First-principles data

## zirconium silicide ZrSi2 in Cmcm
PBE0 results
average volume per atom: 16.5 Å³ per atom
observed: volume = 16.71 Å³/atom (diffraction)

## potassium scandium plutonium telluride K2ScPuTe4 in P2/m
r²SCAN+rVV10 results
energy offset ΔE to the next same-spin valence band: 0.17 eV

## PtWSe4 in P312
rev-vdW-DF2 results
formation energy from the elements: -0.44 eV per atom

## Cs(NH3)NH2 in Pnma, Ca replacing Cs (CaCs), chemical potential limit: equilibrium with host decomposition phases
r²SCAN with HSE06 band edges results
energy of defect formation with the Fermi level at the gap centre: 0.46 eV

## Pd5AuSn3 intermetallic in P63/mcm, under 7.5 GPa pressure
DFT (PBEsol) results
average volume per atom: 16.1 Å³ per atom

## lithium calcium nickel germanide LiCaNi2Ge2 in Pmn21, (010) slab, spin polarisation off
DFT (r2SCAN) results
surface formation energy: 1.01 J m-2

## CuZrPO5 in C2/c
hybrid DFT (HSE06) results
calculated E_gap: 3.87 eV

## KPdIrO6 in P312
DFT (r2SCAN) results
formation energy from the elements: -0.76 eV per atom

## NiRu4Al5 in P4/mmm
DFT (r2SCAN) results
average QTAIM atomic volume of Ni: 16.9 Å^3
average QTAIM atomic volume of Ru: 21.8 Å^3
average QTAIM atomic volume of Al: 5.2 Å^3

## Pb4CdSTe4 in R-3m
DFT (r2SCAN) results
lowest Γ-point phonon frequency excluding acoustic modes (imaginary reported as negative): 24.60 cm^-1

## KTaO3 in Pm-3m, started as P4mm
WC results
calculated minimum vertical band gap: 2.793 eV
observed: smallest direct gap = 4.35 eV (single crystal, spectroscopic ellipsometry)

## rocksalt EuTe in Fm-3m
r²SCAN+D4 results
formation energy from the elements: -1.98 eV per atom
observed: formation enthalpy = -389.9 kJ/mol, or -2.021 eV/atom

## bcc Ga in Im-3m
DFT-LDA results
electronic DOS in a window of about ±0.2 eV centered on the Fermi energy: 0.398 states/eV per atom
mean Fermi speed: 16.20 10⁵ m/s

## MgLa on diamond(001)
r²SCAN with HSE06 band edges results
remark: this method failed its lab check
electron barrier height: 4.17 eV
hole barrier height: 1.12 eV

## chalcopyrite In0.5Al0.5As, C replacing As (CAs), under the most favorable growth conditions for the defect
r²SCAN+rVV10 with HSE06 band edges results
ΔEf(q = 0) with the Fermi energy at the VBM: 2.53 eV
ΔEf(q = -1) with the Fermi energy at the VBM: 2.57 eV

## ordered Cd0.8Zn0.2Te in I-4
hybrid DFT (HSE06) results
calculated max. energy gap near EF: 1.736 eV
calculated ε(lowest unoccupied) − ε(highest occupied): 1.736 eV
observed: Cd0.8Zn0.2Te (alloy, F-43m): optical gap = 1.57 eV (300 K, transmission cut-on energy, optical transmission)

## hexagonal PtSb (10-10) on top of cubic Ge (110)
r²SCAN+rVV10 with HSE06 band edges results
remark: this method failed a lab check: a barrier's change between two metals on one substrate
electron barrier height: 0.656 eV
hole barrier height: 0.0146 eV

## barium calcium iridium nitride BaCaIr2N2 in P-4m2, neutral native Ir interstitial (Ir_{i}), cell size N_atoms = 24
hybrid DFT (HSE06) results
electronic DOS in a window of about ±0.4 eV centered on the Fermi energy: 0.220 states/eV per atom

## zinc tin fluoride ZnSnF6 in R-3, holes
r²SCAN with spin–orbit coupling results
(S²σ/τ)_max at room temperature: 32 ×10¹⁰ W/(m K² s)
(S²σ/τ)_max at T = 600 K: 37 ×10¹⁰ W/(m K² s)
(S²σ/τ)_max at T = 900 K: 33 ×10¹⁰ W/(m K² s)

## PdAuSn6 intermetallic in C2/m
DFT (r2SCAN) results
Pd-4d N(EF) per eV per Pd atom: 0.098
Au-5d N(EF) per eV per Au atom: 0.050
Sn-5s N(EF) per eV per Sn atom: 0.053
Sn-5p N(EF) per eV per Sn atom: 0.57

## Nb4CuSi in P4/mcc, Pd substituting for Cu, 1 in 8
PET-OMat-S (machine-learned potential) results
substitutional energy: -0.39 eV

## Mn2Ga intermetallic in Pnma
DFT (r2SCAN) results
elastic constant C44: 89.8 GPa
elastic constant C55: 27.0 GPa
elastic constant C66: 72.5 GPa

## I4/mcm TiSb2(101) on Fm-3m Ca(111), fit 4
r²SCAN+rVV10 results
interfacial work of separation: 2.06 J m-2
shortest nearest-neighbour distance across the interface: 2.96 Å
contact potential difference: 1.24 eV

## BaBF5 in Pmn21
DFT (r2SCAN) results
average volume per atom: 13.5 Å³ per atom